Computed values

According to DFT (r2SCAN), ditungsten trinitride in C2/m, monoclinic has a magnetic moment of 0.00 μ_B/atom.
At the r2SCAN+rVV10 level, Sn3IrS8 in C2/m, monoclinic (at 600 K) shows a median vg of heat-carrying phonons along the direction of lowest κ of 1.1 km s⁻¹ and a median lifetime of the phonons responsible for heat conduction along the hardest heat-flow direction of 39 ps.
According to MS1, Sr2Au2Al in Fdd2, orthorhombic (remark: doubtful: it includes the strain energy of another functional's geometry) has a formation energy from the elements of -0.71 eV/atom.
At the DFT (r2SCAN) level, CaCu5-type YCu5 in P6/mmm, hexagonal shows an absorption cross section per unit volume of a small sphere in water from 400 to 700 nm of 27 μm²/μm³ and an absorption cross section per unit volume of a small sphere in water from 700 to 1350 nm of 3.4 μm²/μm³.
At the MS2 level, SrZnGa in P63/mmc, hexagonal shows a computed energy gap of 0.00 eV.
At the DFT (r2SCAN) level, RbO2H2F in P-421m, tetragonal shows a Rb c-axis RMS displacement at 298 K of 0.162 Å, a root-mean-square displacement of rubidium perpendicular to the c axis at 298 K of 0.162 Å, an O c-axis RMS displacement at 298 K of 0.194 Å, a root-mean-square displacement of oxygen perpendicular to the c axis at 298 K of 0.185 Å, a H c-axis RMS displacement at 298 K of 0.191 Å and a root-mean-square displacement of hydrogen perpendicular to the c axis at 298 K of 0.197 Å.
At the DFT (r2SCAN) level, YMg3Al8 in P3m1, trigonal shows a reflectance dip wavelength of 530 nm and a dip reflectance of 72 %.
At the r2SCAN+rVV10 level, BaCaPdAl in R3m, rhombohedral shows a magnetic moment of 0.19 μ_B/atom.
According to r2SCAN+U+rVV10, K3NiCl6 in P4/mnc, tetragonal has a mean Bader atomic volume of potassium of 21.9 Å3, a mean Bader atomic volume of nickel of 9.2 Å3 and a mean Bader atomic volume of chlorine of 32.0 Å3.
According to DFT (r2SCAN), Ti4NbRu in C2/m, monoclinic has an elastic tensor component C11 of 251 GPa, an elastic tensor component C12 of 117 GPa, an elastic tensor component C13 of 97.9 GPa, an elastic tensor component C22 of 213 GPa, an elastic tensor component C23 of 121 GPa and an elastic tensor component C33 of 233 GPa.
According to an optimally tuned hybrid (PBE-based), AgIn2AsS2 in Cm, monoclinic has a tuned amount of Fock exchange in the short range of 26.9 % and a spread of the WF selected for tuning of 3.50 Å².
Experimentally, unstrained CuC2NH2Br (P-1) has a volume of 13.89 Å³/atom (120 K, diffraction). According to rev-vdW-DF2, CuC2NH2Br in P-1, triclinic (+2.4% biaxial strain in the (010) plane) has a volume per atom of 13.8 Å³/atom.
According to hybrid DFT (HSE06), the point defect Hf(Nb) in NbFe4Rh in F-43m, cubic (1 in 4) has a density of states within about 0.4 eV of the Fermi energy of 0.507 states/eV per atom, a spin polarization around the Fermi energy of -31.57 %, a total spin magnetic moment of the cell of 47.22 μB and a highest spin moment of any atom of 3.171 μB.
At the r2SCAN with HSE06 band edges level, the point defect Ga(Ge) in α-cristobalite germanium(IV) oxide (in the growth that favours it most) shows a ΔEf(q = 0) with the Fermi energy at the VBM of 2.09 eV and a ΔEf(q = -1) with the Fermi energy at the VBM of 4.48 eV.
According to r2SCAN+rVV10, Cmce KO(111) on P-1 In4Sn3O12(001) has a separation work of 1.01 J/m^2, a shortest nearest-neighbour distance across the interface of 2.12 Å and a dipole potential step across the interface of -3.49 eV.
According to DFT (r2SCAN), AuSb2/AlGaAs2(110) has an interfacial energy per unit area (γ_int) of 0.73 J/m^2.
At the hybrid DFT (HSE06) level, Tl2Ti2O7 in Fd-3m, cubic shows a computed smallest direct gap of 1.00 eV, a computed band gap in the presence of spin-orbit coupling of 0.69 eV, a crystal density of 7.99 g/cc and a formation energy with respect to competing phases of 99 meV per atom.
According to DFT (r2SCAN), V7Te in F4132, cubic has a bulk modulus of 185 GPa.
At the DFT (r2SCAN) level, NdCu2Si2 in I4/mmm, tetragonal shows an unscreened free-electron (Drude) plasma energy of 5.26 eV, a lowest plasmon excitation energy of 15.73 eV, a fraction of incident sunlight absorbed by an opaque specimen of 46 %, a T_lum (film thickness 10 nm) of 27 %, a hyperbolic bandwidth of 0.00 eV and an average interband ε₂ between 800 and 2500 nm of 15.
According to r2SCAN+rVV10, YZr2Te3 in P-6m2, hexagonal has a formation energy with respect to competing phases of 55 meV per atom and an electronic density of states at the Fermi level N(EF) of 0.35 per eV per atom.
At the DFT (r2SCAN) level, ZrIrIn5 in P4/mmm, tetragonal shows a reflectance dip wavelength of 480 nm and a dip reflectance of 47 %.
According to DFT (r2SCAN), SrZnTeO5 in C2/c, monoclinic has a r²SCAN bandgap excluding SOC of 2.50 eV.
According to DFT (r2SCAN), the (0001) face of BaZn3(BO3)2F2 in P-3, trigonal (outermost layer Zn, subsurface BO3 and, on the other side, outermost layer F, subsurface Ba) has a mean specific surface energy of 0.58 J/m^2, an onset of empty surface states below the bulk CB edge of 0.20 eV and a tensile surface stress averaged over both faces and all in-plane directions of 0.7 N/m.
According to r2SCAN with HSE06 band edges, Li on Zn's site in ZnGa2Se4 in P-42m (in the growth that favours it most) (remark: further charges may be stable) has a ΔEf(q = 0) with the Fermi energy at the VBM of 0.78 eV and a ΔEf(q = -1) with the Fermi energy at the VBM of 1.39 eV.